First-principles data

Crystal & Space group & Case & Functional & Result & experimental value \\
\hline
K2CO3 & P21/c & - & r2SCAN+rVV10 & V/N 15.0 Å³ per atom & volume 15.71 Å³/atom (diffraction) \\
orthorhombic CuMgP & Pnma & H(i), defect formation energy minimized over growth conditions & r2SCAN with HSE06 band edges & defect formation energy of the +1 charge state for EF at the valence band edge 1.70 eV; defect formation energy of the 0 charge state for EF at the valence band edge 2.19 eV; defect formation energy of the -1 charge state for EF at the valence band edge 2.80 eV & - \\
orthorhombic TaZrMg & Cmme & - & TM & theoretical electronic band gap 0.00 eV & - \\
orthorhombic AlPt3Ca3 & Cmcm & - & DFT (r2SCAN) & Pt 5d electron count per atom (filled states) 9.3; centre of gravity of the occupied Pt 5d states with respect to the Fermi energy -3.42 eV; Al 3p electron count per atom (filled states) 2.4; centre of gravity of the occupied Al 3p states with respect to the Fermi energy -3.35 eV & - \\